DFT results

crystal & space group & functional & result & measured \\
\hline
NbVWSi6 & Fmm2 & PET-MAD-S 1.6 (machine-learned potential) & frequency of the lowest Γ-point optical mode (negative values denote imaginary frequencies) 145.7 cm-1 & - \\
vanadium pentoxide (V2O5) & No. 129 & DFT (r2SCAN) & atomic volume 12.8 Å³/atom & V2O5 (Pmmn): volume 12.91 Å³/atom (diffraction) \\